First-principles data

r2SCAN gives PtAuF₆ (P-1) an average spin moment per Au atom including induced moments of 1 Bohr magnetons.
PBEsol predicts that Cd₆S₂SeTe₃ (P3m1) ((10-10) biaxial strain, ε = -2.4%) has a volume of 28.9 Å³ per atom.
r2SCAN+rVV10 with HSE06 band edges gives Si₃Ge(110) [diamond structure (100)]/silicon(100), fit 2 (remark: not checked against measurements) a valence band offset of Si₃Ge with respect to Si of 0.26 eV and a conduction band offset of Si₃Ge with respect to Si of -0.03 eV. In the lab, the interface of Si with Si0.75Ge0.25 shows a conduction band offset of 20 meV (Si0.75Ge0.25's edge is the higher, film, SiGe compressively strained on unstrained Si, type II, heavily doped, uncertainty at least 60 meV, X-ray photoelectron spectroscopy). In the lab, the interface of Si0.75Ge0.25 with Si shows a valence band offset of 0.13 eV (Si0.75Ge0.25's edge is the higher).
r2SCAN predicts that ZrTi₂Fe₄As₄ (Pm) has a 4d-projected local density of states at the Fermi level per eV per zirconium atom of 0.42, a 3d-projected local density of states at the Fermi level per eV per titanium atom of 0.66, a 3d-projected local density of states at the Fermi level per eV per iron atom of 0.51, a 4s-projected local density of states at the Fermi level per eV per arsenic atom of 0.008 and a 4p-projected local density of states at the Fermi level per eV per arsenic atom of 0.090.
r2SCAN+D3(BJ) gives Zr₃SeTe₅ (P3m1) ((0001) biaxial strain, ε∥ = +1.6%, ε⊥ = 0) an average nearest-neighbor distance ⟨dNN⟩ of 2.868 angstrom, a minimum first-shell coordination distance d_min of Zr of 2.710 angstrom and a first-shell Zr bond distance (max.) of 2.936 angstrom.
a dielectric-dependent hybrid + SOC predicts that the BiLu₀.₇₅Al₀.₂₅O₃–BaTi₀.₇₅Hf₀.₂₅O₃ heterointerface grown on KTaO₃(001) (remark: this method failed a lab check: barrier for electrons) has a conduction band offset of BaTi0.75Hf0.25O3 with respect to BiLu0.75Al0.25O3 of -1.148 eV.
r2SCAN+U predicts that TiGeO₄ (Cmmm) has a ρ of 5.16 g/cm3 and an energy relative to competing phases of 13 meV/atom.
r2SCAN+U predicts that CoSn(BO₃)₂ (R-3) has a magnetization M of 0.30 μB per atom. As measured, CoSn(BO3)2 (R-3) has a saturation moment per atom of 0.213 μB (powder, in a saturating field, 1.8 K, saturation magnetization in fields up to 14 T).